When YSiTe3 (space group P-31m) is calculated with RS-DDH, the calculated band gap is 1.47 eV.

We ran CAM-B3LYP on ordered HgS0.8Te0.2 (space group P3m1) and found that its calculated band gap is 1.63 eV.

When Cs2NaNbOF5 (space group I4mm) is calculated with DFT-r2SCAN, the calculated band gap is 0.00 eV.

We ran HSE12+SOC on LaCu4Zn2 (space group I4/mmm) and found that its calculated band gap is 0.00 eV.

We ran DFT-r2SCAN on YPd4In2Ga (space group R-3m) and found that its calculated band gap is 0.00 eV.

We ran r2SCAN+rVV10 on Ba3PN (space group P63/mmc) and found that its calculated band gap is 1.06 eV.

When YZnNiSn2 (space group I-4m2) (in the unit cell of YZnNiGe2) is calculated with DFT-HSE06, the calculated band gap is 0.00 eV.

We ran HSE06+D3(BJ) on ZrTiVSe6 (space group Cm) and found that its calculated band gap is 0.00 eV.

When La4Ag3Sn (space group I4/mmm) is calculated with DFT-PBEsol, the calculated band gap is 0.00 eV.

When Y6CmO12 (space group R-3) is calculated with DFT-HSE06, the calculated band gap is 1.83 eV.

When NiS (space group Fm-3m) is calculated with DFT-HSE06, the calculated band gap is 0.00 eV. When NiS (hexagonal NiAs-type, low-temperature phase, P63/mmc) is measured, the band gap is 0.15 eV (single crystal, optical reflectivity).

When Nb3Ru (space group Pm-3n) (uniaxial strain ε = -1% along [111]) is calculated with DFT-HSE06, the calculated band gap is 0.00 eV.

We ran DFT-HSE06 on Ra2MnCl6 (space group P21/c) and found that its calculated band gap is 5.29 eV.

We ran DFT-r2SCAN on Hf5Pb (space group Cmmm) (in the unit cell of Nb5Pb) and found that its calculated band gap is 0.00 eV.

When In2Al2Ga2Te5Se (space group Cm) (uniaxial strain ε = +1.5% along [010]) is calculated with HSE06+D3, the calculated band gap is 1.62 eV.

When AgGaTeS (space group I212121) is calculated with DFT-HSE06, the calculated band gap is 1.59 eV.